Computed values

r²SCAN gives tetragonal Sr2ZnPtO6 (I4/m) a magnetization of 0.19 T and a spin polarization at the Fermi level of -100 %.

r²SCAN gives pyrochlore Lu2V2O7 a magnetization of 0.19 T and a spin polarization at the Fermi level of 100 %. In experiments on Lu2V2O7 (Fd-3m), the net moment is 0.176 μB/atom (at 5 K, by magnetisation measurements, on a polycrystal).

r²SCAN gives cubic AuCr2Se4 (Fd-3m) a magnetization of 0.42 T and a spin polarization at the Fermi level of 47 %.

r²SCAN predicts that CeScS3 (Cmcm) has a magnetization of 0.11 T and a spin polarization at the Fermi level of 81 %.

r²SCAN+rVV10 predicts that rhombohedral NaLi2PuBr6 (R3) has a magnetization of 0.21 T.

r²SCAN gives orthorhombic Sc3AuGa3 (Imm2) a magnetization of 0.047 T and a spin polarization at the Fermi level of 24 %.

r²SCAN+rVV10 gives monoclinic RbGeVSe3 (P21/m) a magnetization of 0.15 T.

r²SCAN+rVV10 predicts that orthorhombic Ba4InN (Cmcm) has a magnetization of 0.006 T and a spin polarization at the Fermi level of 74 %.